r²SCAN+rVV10 run on Si1 Te1 Th1 (space group Cmmm) finished: volume = 29.8 Å³ per atom
rSCAN run on As1 Be1 Li1 (space group P4/nmm) finished: volume = 14.5 Å³ per atom [measured: volume 14.57 Å³/atom (diffraction)]
DFT (r2SCAN) run on ScAu2Ga (space group Fm-3m) finished: volume = 17.7 Å³ per atom
DFT (PBEsol) run on Cd1 Mg1 Se2 (space group P-4m2) finished: volume = 27.2 Å³ per atom
r²SCAN+rVV10 run on pyrochlore Hg2Ta2O7 finished: volume = 13.0 Å³ per atom
DFT (r2SCAN) run on Be2 Ge2 Th1 (space group P-3m1) finished: volume = 18.6 Å³ per atom
DFT (PBEsol) run on Mo1 S1 Te1 (space group F-43m) finished: volume = 21.7 Å³ per atom
DFT (PBEsol) run on Ac1 In2 La5 (space group I4/mmm) finished: volume = 31.5 Å³ per atom
DFT (PBEsol) run on HfZrNb2N4 (space group I-4m2) finished: volume = 11.0 Å³ per atom
r²SCAN+rVV10 run on I2 La1 Li1 (space group R-3m) finished: volume = 29.4 Å³ per atom
DFT (r2SCAN) run on zinc-blende ZnS (space group F-43m), +0.8% biaxial strain in the (001) plane finished: volume = 19.7 Å³ per atom [measured: unstrained ZnS (F-43m): volume 19.78 Å³/atom (diffraction)]
WC run on cubic antiperovskite Sr3NAs finished: volume = 25.8 Å³ per atom
DFT (PBE) run on CrB-type CaSi finished: volume = 23.7 Å³ per atom [measured: volume 24.22 Å³/atom (diffraction)]
DFT (r2SCAN) run on B4 Co6 Hf1 Y1 (space group P6/mmm), spin-restricted finished: volume = 10.3 Å³ per atom
DFT (r2SCAN) run on Ga2 Na1 (space group Imma) finished: volume = 20.3 Å³ per atom
HSEsol run on Cs2CdZnAs2 (space group P-6m2) finished: volume = 32.0 Å³ per atom